DFT results

We ran DFT (r2SCAN) on IrPt2 in P-3m1 and found that its DOS(E_F) (with SOC) is 1.42 per eV per atom and its cohesive energy E_c including the spin-orbit interaction is 5.50 eV/atom. When ordered SnMnS1.5Te0.5 in Pm is calculated with hybrid DFT (HSE06), the calculated direct band gap is 1.860 eV and the maximum atom-resolved spin moment is 4.409 μB. When Rb2U2VSe6 in C2/m is calculated with r²SCAN+rVV10, the principal EFG component V_zz at the Rb site is -5.47 ×10²¹ V/m², the η_Q(Rb) is 0.10, the absolute value of eQV_zz/h at the rubidium nucleus is 17.7 MHz, the highest zero-field quadrupole resonance frequency of the Rb nuclei is 8.84 MHz, the principal EFG component V_zz at the V site is -2.09 ×10²¹ V/m² and the η_Q(V) is 0.26. We ran DFT (r2SCAN) on Si3B22C4 in P1 and found that its ρ is 2.58 g/cm3, its energy relative to the most stable decomposition products is 52 meV/atom and its cohesive energy of the solid is 6.28 eV/atom. When SrMoO4 in P21/c is calculated with r²SCAN+U, the atomic volume is 15.6 Å3/atom. In experiments on SrMoO4 (I41/a), the volume is 14.55 Å³/atom (diffraction). We ran DFT (r2SCAN) on Dy3Cu4Sn4 in Immm and found that its ρλ along the worst axis is 50.8 ×10⁻¹⁶ Ω m². When Fe4Ti2O9 in Cc is calculated with r²SCAN+U, the E_above_hull is 27 meV/atom and the ρ is 4.92 g/cm3. When HfV3O9 in Cc is calculated with r²SCAN+U and HSE06 (remark: signs depend on the cell's orientation), the d11 is -2.8 pC/N, the d12 is -1.1 pC/N, the d13 is 0.0 pC/N, the d15 is -2.3 pC/N, the d24 is -0.3 pC/N and the d26 is 2.0 pC/N. When Zr5AgSb3 in P63/mcm is calculated with DFT (r2SCAN) (remark: metallic, and in good metals electrons carry most of the heat), the Pugh's ratio B/G is 1.86, the longitudinal wave speed c_L is 5.10 km/s, the shear wave velocity is 2.85 km/s, the Debye sound velocity v_D is 3.17 km/s, the Debye temperature (Θ_D) is 340 K and the minimum lattice thermal conductivity κ_min is 0.78 W/m-K. We ran DFT (r2SCAN) on Mg2WRh3 in P4/mmm and found that its W 5d projected DOS at the Fermi level (states/eV per W atom) is 0.95 and its Rh 4d projected DOS at the Fermi level (states/eV per Rh atom) is 0.64. When Cu4TiS4(102) surface in I-42m (outermost layer Cu4TiS4, subsurface Cu4TiS4) is calculated with DFT (r2SCAN), the energy of filled surface states above the top of the valence band is 0.38 eV, the unoccupied surface-state position below the conduction band edge is 1.05 eV and the directionally averaged tensile surface stress is 0.3 N/m. We ran r²SCAN+rVV10 on C17H13BrN4O2 in P-1 and found that its average Bader volume of C is 9.0 Å³, its average Bader volume of H is 6.1 Å³, its average Bader volume of O is 16.9 Å³, its average Bader volume of N is 14.9 Å³ and its average Bader volume of Br is 34.3 Å³. When VNi6Pt5 in Immm is calculated with DFT (r2SCAN), the V 3d projected DOS at the Fermi level (states/eV per V atom) is 1.06, the Ni 3d projected DOS at the Fermi level (states/eV per Ni atom) is 1.13 and the Pt 5d projected DOS at the Fermi level (states/eV per Pt atom) is 0.61. When Mn3Ru4Ga in Pmmm is calculated with DFT (r2SCAN), the ρλ along the worst axis is 17.8 ×10⁻¹⁶ Ω m² and the transport spin polarization is 31 %. We ran r²SCAN+rVV10 on Na2TlNpBr6 in R3 and found that its saturation magnetic polarisation J_s is 0.14 T. We ran HSE06+SOC on electrons in Lu(OH)2Cl in P21/m and found that its absolute Seebeck coefficient S(T = 600 K) at doping level N = 1e+18 cm⁻³ is -586 uV/K, its absolute Seebeck coefficient S(T = 600 K) at doping level N = 1e+19 cm⁻³ is -388 uV/K, its absolute Seebeck coefficient S(T = 600 K) at doping level N = 1e+20 cm⁻³ is -202 uV/K and its absolute Seebeck coefficient S(T = 600 K) at doping level N = 1e+21 cm⁻³ is -74 uV/K. When NiZrF6 in R-3 is calculated with r²SCAN+U, the n-type DOS effective mass is 30 m₀, the 300 K effective density of conduction-band states N_C is 4.2e+21 cm^-3, the splitting between the lowest CB and the next like-spin CB is 0.00 eV, the m_h* is 18 m₀, the DOS effective mass m*_DOS (holes) is 24 m₀ and the valence-band effective DOS at 300 K is 3e+21 cm^-3. We ran DFT (r2SCAN) on Sr2TaIr4Ge3 in P-4m2 and found that its C11 is 190 GPa, its C12 is 117 GPa, its C13 is 94.9 GPa, its C33 is 180 GPa, its C44 is 64.2 GPa and its C66 is 72.8 GPa. We ran DFT (r2SCAN) on tetragonal PbTiO3 in P4mm and found that its high-frequency dielectric constant is 5.94, its lowest Γ-point optical vibrational wavenumber is 99 cm⁻¹ and its maximum zone-center phonon frequency with LO-TO splitting is 860 cm⁻¹. In the lab, it shows an electronic permittivity of 6.25. We ran SCAN+rVV10 on MgLu3O in Pm-3m (+1% biaxial strain in the (111) plane) and found that its atomic volume is 20.3 Å3/atom. When ZrNbN2 in P-6 (on the lattice of ZrWN2) is calculated with DFT (r2SCAN), the D(E) averaged from about 0.4 eV below to about 0.4 eV above E_F is 0.399 states/eV per atom. We ran r²SCAN+U on MnP3O9 in Pccn and found that its highest spin moment in any atom-centred sphere is 3.35 μB, its average spin splitting within 1 eV below the valence band maximum is 0.016 eV, its average spin splitting in the lowest 1 eV of unoccupied states is 0.12 eV and its altermagnetic stabilisation energy, min E_other − min E_AM is 0.3 meV per magnetic atom. When Ti4NbCo5 in P4/mmm is calculated with AM05, the total magnetic moment per atom is 0.13 μB/atom. We ran revPBE0 on ordered PbS0.8Se0.2 in R3m and found that its atomic volume is 31.4 Å3/atom. When C6H5FN2 in P-1 is calculated with MGGAC, the calculated direct band gap is 4.058 eV. We ran HSE06+BSE on t-ZrO2 (uniaxial [001] strain of +2%, laterally clamped) and found that its binding energy of the lowest zero-momentum exciton is 0.382 eV, its spectral position of the lowest-energy bright exciton is 5.459 eV and its refractive index n at 589 nm with electron-hole interaction is 2.331. When ZrO2 (tetragonal, P42/nmc) is measured, the refractive index is 2.05 (film, visible region, approximate). We ran r²SCAN+rVV10 on C6H10N4O6 in C2/c and found that its n-type DOS effective mass is 14 m₀, its 300 K effective density of conduction-band states N_C is 1.3e+21 cm^-3, its energy distance from the lowest conduction band to the next is 0.00 eV, its m_h* is 10 m₀, its DOS effective mass m*_DOS (holes) is 15 m₀ and its valence-band effective DOS at 300 K is 1.4e+21 cm^-3. When CeHBrCl in P-6m2 is calculated with r²SCAN+rVV10 shifted to the HSE06 gap, the index of refraction at 589 nm for light polarized perpendicular to the c-axis is 1.91 and the refractive index for 589 nm light polarised parallel to the c-axis is 1.81. When CuCoMnO4 in P4122 is calculated with r²SCAN+SOC, the orbital moment of Cu for c-axis magnetisation is 0.015 μB and the local orbital moment on Cu for spin quantisation along the a axis is 0.016 μB. We ran hybrid DFT (HSE06) on ordered AlAs0.5Sb0.5(010) surface in Amm2 (slab thickness = 8.1 Å) and found that its D(E) averaged from about 0.2 eV below to about 0.2 eV above E_F is 0.342 states/eV per atom. We ran hybrid DFT (HSE06) on Nb3In(110) surface in P4/mmm (slab thickness = 7.2 Å) and found that its work function is 4.62 eV. We ran DFT (r2SCAN) on Y3PdAuAgIn3 in P3 and found that its D(E) averaged from about 0.4 eV below to about 0.4 eV above E_F is 0.423 states/eV per atom.